Calculated properties

DFT (r2SCAN) gives KBe₄(BO₃)₃ in P2/c a Bader volume averaged over K sites of 17.7 Å3, a Bader volume averaged over Be sites of 1.4 Å3, a Bader volume averaged over B sites of 1.5 Å3 and a Bader volume averaged over O sites of 14.2 Å3.

hybrid DFT (HSE06) predicts that an Au substitutional on Sn (Au_Sn) in Ti₃Sn in Pm3̄m (1-in-8 replacement) has a density of states within about 0.4 eV of the Fermi energy of 0.913 states/eV per atom.

Experimentally, Au7P10I (P-62m) has a volume of 20.36 Å³/atom (diffraction). DFT (r2SCAN) predicts that Au₇P₁₀I in P6̄2m has a mean atomic volume of 21.0 Å³ per atom.

r2SCAN+SOC gives ThPt₂Si₂ in Fmmm a Debye temperature derived from elastic moduli of 250.0 K.

DFT (r2SCAN) predicts that K2Rh2NpS6 in C2/m has a main component V_zz of the EFG tensor at K of -3.34 ×10²¹ V/m², an EFG asymmetry (K) of 0.20, an unsigned quadrupole coupling constant (QCC) of K of 4.88 MHz, a highest nuclear quadrupole resonance frequency of potassium of 2.45 MHz, a main component V_zz of the EFG tensor at Rh of -0.73 ×10²¹ V/m² and an EFG asymmetry (Rh) of 0.42.

DFT (r2SCAN) gives Sr₂Bi₂O₅ in P2₁/m (at 600 kelvin) a 50% quantile of the κ_L-weighted phonon frequency distribution of 34 cm-1 and a 90% quantile of the κ_L-weighted phonon frequency distribution of 130 cm-1.

DFT (r2SCAN) predicts that Mn₃Ru₄Al in Pmmm has an absorptive part of the interband relative permittivity at 3 eV of 23 and an absorptive part of the interband relative permittivity at 5 eV of 9.1.

DFT (r2SCAN) predicts that the dilute limit of Ni doping in Heusler Rh₂CuSn in Fm3̄m (remark: it replaces Cu; with a chemical potential of -0.35 eV for the replaced atom) has a solution energy relative to the elemental solute of -0.02 eV.

DFT (r2SCAN) gives BaAg2SiSeS3 in P1 (remark: without LO-TO splitting) an ω_max(Γ) of 510 cm-1.

DFT (r2SCAN) gives CrB-type YSi in Cmcm an optical reflectivity R at 450 nm of 44 %, an optical reflectivity R at 550 nm of 40 %, an optical reflectivity R at 633 nm of 43 % and an optical reflectivity R at 650 nm of 42 %.

DFT (r2SCAN) predicts that Ca₄Sc₃N₅ in P3̄m1 has an intrinsic (phonon-limited) resistivity along the easy transport direction at 300 K of 3.86 μΩ-cm.

r2SCAN+rVV10 gives Rb₂Ba₆Sb₅HO in I4/mcm (at 300 kelvin) a grain-interior phonon thermal conductivity parallel to a at 100 nm grain size of 0.82 W/(m K), a b-axis κ_ph within one 100 nm crystallite of 0.82 W/(m K) and a κ_L along c in a single 100 nm grain of 0.53 W/(m K).

isotropic Eliashberg theory in r2SCAN predicts that Nb₄CP₃ in P6₃/mmc (spin-orbit: if heavy) has a superconducting critical temperature T_c (isotropic Migdal–Eliashberg, r2SCAN, with any spin–orbit coupling correction) of 0.0 K.

DFT (r2SCAN) gives NaCa₂TaO₅ in Immm a minimum optical phonon frequency ω_min at the Γ point (imaginary modes negative) of -102.9 cm-1, a direction-averaged optical dielectric constant of 3.658 and a mean long-wavelength refractive index of 1.913.

DFT (r2SCAN) gives epsilon-Co₃N (FM) (remark: doubtful) a ΔE_f of 0.13 eV/atom.

DFT (r2SCAN) gives MgNb₂B₆ in P6/mmm a resistivity ρ_a at T = 300 K of 10 μΩ-cm and a resistivity ρ_c at T = 300 K of 25 μΩ-cm.

DFT (r2SCAN) gives Ag substituting for In (site 2 of 3) in MgLa2Zn3In4 in C222 (1 in 12) a density of states within about 0.4 eV of the Fermi energy of 0.349 states/eV per atom.

DFT (r2SCAN) predicts that La3RhSn3 in C2/m has a net spin moment of 0.00 μB per atom.

DFT (r2SCAN) predicts that SrRuIrSi₂ in I4̄m2 has a main component V_zz of the EFG tensor at Si of 2.96 ×10²¹ V/m² and an EFG asymmetry (Si) of 0.21.

DFT (r2SCAN) gives BaI2 in P-62m (remark: signs depend on the cell's orientation) a second-order NLO tensor element d11 of -1.18 pm/V.

DFT (r2SCAN) predicts that the BaPdAs₂ (110) surface in Cmcm (Ba-terminated, with As beneath) has a mean of the two principal surface stresses (tension positive) of 1.0 N/m.

r2SCAN+rVV10 with HSE06 band edges gives a Br vacancy defect (Vac_Br) in LiCaYBr₆ in P3̄1c (growth conditions giving the lowest defect formation energy) a formation energy at the VBM for charge state +1 of -2.46 eV, a formation energy at the VBM for charge state 0 of 1.58 eV and a formation energy at the VBM for charge state -1 of 6.38 eV.

DFT (r2SCAN) predicts that Au₆Zn₂In in C2/m has an absorptive part of the interband relative permittivity at 0.5 eV of 113, an absorptive part of the interband relative permittivity at 0.75 eV of 55, an absorptive part of the interband relative permittivity at 1 eV of 44, an absorptive part of the interband relative permittivity at 1.25 eV of 37, an absorptive part of the interband relative permittivity at 1.5 eV of 24 and an absorptive part of the interband relative permittivity at 2 eV of 10.

DFT (r2SCAN) gives Zr₂CuGe in P2₁/m a Zr 4d projected DOS at the Fermi level (states/eV per Zr atom) of 1.16, a Cu 3d projected DOS at the Fermi level (states/eV per Cu atom) of 0.19, a Ge 4s projected DOS at the Fermi level (states/eV per Ge atom) of 0.012 and a Ge 4p projected DOS at the Fermi level (states/eV per Ge atom) of 0.17.